Computed values

HgZn4Si5As10 (space group C2) was studied in r2SCANh, where its average volume per atom equals 22 Å³/atom.

Within r2SCAN+rVV10, InSiSe3 (space group #162) is found to have a modulus of rigidity (G) of 18.6 GPa, a modulus of elasticity in tension of 46.9 GPa, a Poisson's ratio ν of 0.26, a mass density of 5.05 g cm⁻³, a bulk modulus of 26.0 GPa and an A^U of 4.4.

Within r2SCAN+D4, TaBSe (space group #166) is found to have an interlayer sliding barrier of 2.09 meV/Å² and a sliding barrier ΔE_slide (larger value if there are two inequivalent gaps) of 2.09 meV/Å².

Within r2SCAN meta-GGA, CsH3P2O7·H2O (space group #2) is found to have an elastic tensor component C11 of 49.0 GPa, an elastic tensor component C12 of 11.8 GPa, an elastic tensor component C13 of 9.6 GPa, an elastic tensor component C22 of 42.7 GPa, an elastic tensor component C23 of 14.4 GPa and an elastic tensor component C33 of 30.4 GPa.

Within r2SCAN+rVV10, WTeSe3Br (space group P-1) is found to have a minimum Se–Se interatomic distance of 2.31 Å, a shortest W–Se bond length of 2.56 Å, a shortest Te–Se bond length of 2.71 Å and a shortest Te–Br bond length of 2.76 Å.

Within r2SCAN meta-GGA, Zr2ZnIn5 (space group #55) is found to have a R at λ = 450 nm of 59 %, a R at λ = 550 nm of 58 %, a R at λ = 633 nm of 52 % and a R at λ = 650 nm of 51 %.

Within r2SCAN meta-GGA, CaScIrO6 (space group #163) is found to have a Fermi-level density of states g(E_F) in the presence of SOC of 0.47 per eV per atom and a cohesive energy including spin-orbit coupling of 5.37 eV per atom.

Within HSE06 hybrid DFT, TiO (space group P-62m) is found to have an average volume per atom of 10 Å³/atom. Experiment gives TiO (Fm-3m) a volume of 9.89 Å³/atom (diffraction).

Within r2SCAN + spin-orbit coupling, electrons in ErSeI (space group Pmmn) is found to have a S (600 K, doping 1e+18 cm⁻³) of -700 μV/K, a S (600 K, doping 1e+19 cm⁻³) of -503 μV/K, a S (600 K, doping 1e+20 cm⁻³) of -311 μV/K and a S (600 K, doping 1e+21 cm⁻³) of -143 μV/K.

Within r2SCAN meta-GGA, lithium ditellurite (Li2Te2O5) (space group #56) is found to have an average volume per atom of 14 Å³/atom. As measured, it has a volume of 14.24 Å³/atom (diffraction).

Within DFT (PBEsol), Hg5ZnSTe5 (space group #156) is found to have a K_0 of 44 GPa.

CsGdZnO3 (space group Cmcm) was studied in r2SCAN meta-GGA, where its mass density equals 6.01 g cm⁻³, its energy above the convex hull of competing phases equals 22 meV atom⁻¹ and its E_coh equals 4.85 eV per atom.